EuBa (P4/nmm) was studied in DFT-r2SCAN, where its energy above the convex hull equals 22 meV/atom, its E_coh equals 2.09 eV/atom, its Fermi-level density of states equals 0.83 per eV per atom, its band value of the electronic specific heat coefficient equals 3.90 mJ/(mol K²) and its density equals 4.38 g/cc.
Within DFT-r2SCAN, Ru4SrB4 (P42/n) is found to have an energy above the convex hull of 32 meV/atom, an E_coh of 6.12 eV/atom, a Fermi-level density of states of 0.78 per eV per atom, a band value of the electronic specific heat coefficient of 16.47 mJ/(mol K²) and a density of 7.80 g/cc.
Ga4CuPd3La2 (P-4m2) was studied in DFT-r2SCAN, where its energy above the convex hull equals 13 meV/atom, its E_coh equals 4.31 eV/atom, its Fermi-level density of states equals 0.63 per eV per atom, its band value of the electronic specific heat coefficient equals 15.0 mJ/(mol K²) and its density equals 8.06 g/cc.
SnIrCe (P-62m) was studied in DFT-r2SCAN, where its energy above the convex hull equals 0.0 meV/atom, its E_coh equals 5.69 eV/atom, its Fermi-level density of states equals 0.76 per eV per atom, its band value of the electronic specific heat coefficient equals 5.37 mJ/(mol K²), its density equals 11.42 g/cc and its formation energy with SOC equals -0.901 eV/atom. Experiment gives it a Sommerfeld coefficient of 80.1 mJ/(mol K²) (as C/T, which magnetic correlations raise, at about 2 K, from the heat capacity).